First-principles data

MoWBiNaO8 (space group I-4) was studied in HSE06, where its computed band gap equals 4.0 eV. In experiments on MoWBiNaO8 (alloy, I41/a), the band gap is 3.24 eV (optical absorption).
HoDyNa2S4 (space group P2/m) was studied in r2SCAN (remark: 4f levels left out), where its computed band gap equals 2.7 eV.
AlHg2AgSe4 (space group I-42m) was studied in HSE06, where its computed band gap equals 1.0 eV.
Within HSE06, Y3Fe3Bi (space group P63/m) is found to have a computed band gap of 0.0 eV.
Within HSE06, TaLaN3 (space group Imma) is found to have a computed band gap of 0.0 eV.
A randomly mixed alloy of SrSn0.75Hf0.25O3 (space group I4/mcm) was studied in HSE06 (remark: The cell didn't keep the structure that is given, since the atoms of one kind of site moved 0.32 Å together, so its values are those of a distorted form), where its computed band gap equals 4.3 eV.
ZrHfSc6O2 (space group Cm) was studied in r2SCAN, where its computed band gap equals 0.0 eV.
Within DD-r²SCANH, OsCs2O2F4 (space group C2/m) (-2.4% uniaxial strain along [001]) is found to have a computed band gap of 5.6 eV.
C16H18S2 (space group P-1) was studied in HSE06, where its computed band gap equals 4.2 eV.
HfSn4Se10 (space group P-3m1) (+1.5% biaxial strain in the (0001) plane) was studied in r²SCAN+D3(BJ), where its computed band gap equals 0.8 eV.
Ni2Pd2Co4Fe11Mn (space group I4mm) (on the lattice of MnFe11Pt4Pd2Ni2) was studied in PBEsol, where its computed band gap equals 0.0 eV.
Within HSE06, Cs2TeAt6 (space group Fm-3m) is found to have a computed band gap of 1.1 eV.
ZnHg3Te4 (space group R3m) was studied in HSE06, where its computed band gap equals 0.3 eV.
Within HSE06, VCu2RbS4 (space group Ama2) is found to have a computed band gap of 2.1 eV. In the lab, it shows a band gap of 1.45 eV (optical measurement).
PbBaTe2 (space group R-3m) was studied in HSE06, where its computed band gap equals 2.2 eV.
Within r²SCAN+rVV10, K4SiSe4 (space group P42/nmc) is found to have a computed band gap of 2.7 eV.